Computed values

crystal & space group & method & result & experimental value \\
\hline
C$_{28}$H$_{16}$N$_{10}$NiS$_4$ & I-4, tetragonal & r2SCAN+rVV10 & Ni magnetic moment 1.57 μ_B & - \\
Cs2Bi2PaS6 & C2/m & r2SCAN+rVV10 & Pa magnetic moment 0.93 μ_B & - \\
PdCo & Cmcm, orthorhombic & r²SCAN & Co magnetic moment 2.20 μ_B; Pd magnetic moment 0.32 μ_B & PdCo (alloy, Fm-3m): ordered moment 2 μB (for Co, neutron diffuse scattering), ordered moment 0.35 μB (for Pd, neutron diffuse scattering) \\
PdKRbAs & Ama2, orthorhombic & r2SCAN+rVV10 & Pd magnetic moment 0.16 μ_B; As magnetic moment 0.12 μ_B & - \\
Zr$_2$MgSc$_9$ & P4/mmm, tetragonal & r²SCAN & Mg magnetic moment 0.07 μ_B; Zr magnetic moment -0.08 μ_B & - \\
UCaTlCl$_6$ & P-31c, trigonal & r2SCAN+U & U magnetic moment 2.72 μ_B & - \\
Fe$_3$VSb$_2$P$_6$O$_{24}$ & P1, triclinic & r2SCAN+U & V magnetic moment -1.54 μ_B & - \\
InVHf$_2$ & P4/mmm, tetragonal & r²SCAN & Hf magnetic moment -0.08 μ_B; V magnetic moment 1.81 μ_B & - \\
BaCaRh4 & F-43m & r²SCAN & Rh magnetic moment 0.28 μ_B & - \\
VCo2Ni2 & C2/m & r²SCAN & V magnetic moment -0.63 μ_B; Co magnetic moment 1.74 μ_B; Ni magnetic moment 0.53 μ_B & - \\
Li2PdNpO6 & R3 & r²SCAN & Np magnetic moment 1.02 μ_B & - \\
Pu$_2$MnTl$_3$Se$_6$ & C2/m, monoclinic & r2SCAN+rVV10 & Mn magnetic moment 4.39 μ_B; Pu magnetic moment 4.58 μ_B & - \\
MnHfGe & P4/nmm, tetragonal & r²SCAN & Hf magnetic moment -0.10 μ_B; Mn magnetic moment 3.39 μ_B; Ge magnetic moment -0.05 μ_B & - \\
Sn$_4$Co$_6$La & P-6m2, hexagonal & r²SCAN & La magnetic moment -0.06 μ_B & - \\
MoNiPt6 & P4/mmm & r²SCAN & Mo magnetic moment 0.35 μ_B & - \\
Fe$_2$Lu$_2$O$_7$ & Fd-3m, cubic & r2SCAN+U & Fe magnetic moment 3.60 μ_B & - \\
PtLa$_2$NaO$_6$ & P2$_1$/c, monoclinic & r²SCAN & Pt magnetic moment 0.32 μ_B & - \\
Rh$_2$La$_2$AsPO$_2$ & P4mm, tetragonal & r²SCAN & Rh magnetic moment 0.25 μ_B & - \\
AmSO$_5$H & P2$_1$/c, monoclinic & r²SCAN & Am magnetic moment 5.50 μ_B & - \\
NpCaF$_6$ & Fm-3m, cubic & r²SCAN & Np magnetic moment 2.57 μ_B & - \\
FeRuRhSn & F-43m & r²SCAN & Fe magnetic moment 3.40 μ_B; Ru magnetic moment 0.85 μ_B; Rh magnetic moment 0.52 μ_B & - \\
GdAlCO & R-3m & r²SCAN & C magnetic moment -0.04 μ_B & - \\
Co$_8$HfSc$_3$ & R3m, rhombohedral & r²SCAN & Hf magnetic moment -0.36 μ_B & - \\
NaCoMnCl6 & C2/c & r2SCAN+U & Mn magnetic moment 3.81 μ_B & - \\